Computed values

BeZn3SeTe3(010) surface (#8), 8.3 Å film by r²SCAN → calculated band gap 2.53 eV
TaNb4Si3 (I4/mcm), (101) surface, 9.0 Å film by HSEsol → calculated band gap 0.00 eV
Na2Al2Se3S (#5) by r²SCAN+rVV10 → calculated band gap 3.51 eV
fcc copper by r²SCAN → calculated band gap 0.00 eV [expt.: band gap = 0 eV (a metal, no gap)]
Li4Ce3Se8 (#166) by HSE → calculated band gap 1.69 eV
YInCu2O4 (#166), 2 + 2 superlattice by HSE → calculated band gap 1.77 eV
Hg3Sn3S2Te4 (P4mm), on the lattice of Pb3Sn3S2Te4 by HSE → calculated band gap 0.00 eV
RbK3(SO4)2 (#164) by HSE → calculated band gap 6.20 eV
MgBe2Se3 (#9) by TPSSh → calculated band gap 3.42 eV
CoPdB2 (P21/c), -2% uniaxial strain along [010] by GGA-PBEsol → calculated band gap 0.00 eV
Y6In2N (#225) by HSE → calculated band gap 0.00 eV
NaAlP (C2/m) by HSE → calculated band gap 0.97 eV
zinc-blende ZnTe, +4.5% shear strain between [001] and [110] by DD-RSH-CAM → calculated band gap 2.24 eV [expt.: unstrained ZnTe (cubic, F-43m): band gap = 2.26 eV (300 K)]
Ga5As2Sb3 (I-4m2) by r²SCANh → calculated band gap 0.80 eV
Rb2PtSnSe4 (#140) by HSE → calculated band gap 2.44 eV
Al3B2As4Sb (R3m) by HSE → calculated band gap 0.00 eV
AgCuPdBr6 (#102) by HSE → calculated band gap 0.00 eV
SnC (tin carbide) (#160) by GGA-PBEsol → calculated band gap 0.82 eV
Ga4Al3PAs6 (R3m), +1.5% uniaxial strain along [0001] by HSE → calculated band gap 1.70 eV
ZrOSe (#198) by HSE → calculated band gap 2.95 eV
KGaSnSe4 (#23) by HSE06, corrected for spin-orbit coupling → calculated band gap 2.78 eV [expt.: KGaSnSe4 (γ, cubic, Pa-3): band gap = 2.1 eV]
Na5RhO5 (#12) by HSE → calculated band gap 0.00 eV
Sr2Sb2O7 (Imma) by an optimally tuned hybrid with spin-orbit coupling → calculated band gap 4.29 eV [expt.: band gap = 4.0 eV (weberite)]
Au6Sn7Si3P12 (#146) by HSE → calculated band gap 0.59 eV
C2H12N12O4 (C2/c), at 1 GPa by r²SCAN+D4 → calculated band gap 2.26 eV
Mg2ZnAs2 (#142) by r²SCAN+rVV10 → calculated band gap 1.30 eV
KFeO6I (P312), at 5 GPa by SCAN+rVV10 → calculated band gap 0.91 eV
ScNiPtAl (#216) by r²SCAN → calculated band gap 0.00 eV
Cu3Co4Ru (#8) by HSEsol → calculated band gap 0.00 eV
Li2GeWO6 (#146) by HSE → calculated band gap 4.33 eV
Cs2PdF6 (#225) by DD-PBE0 → calculated band gap 7.78 eV
wolframite-type nickel molybdate, +1.2% uniaxial strain along [100] by HSE (remark: not the ground state) → calculated band gap 3.14 eV [expt.: unstrained NiMoO4 (P2/c): band gap = 1.7 eV (polycrystal, 295 K, optical reflectance edge)]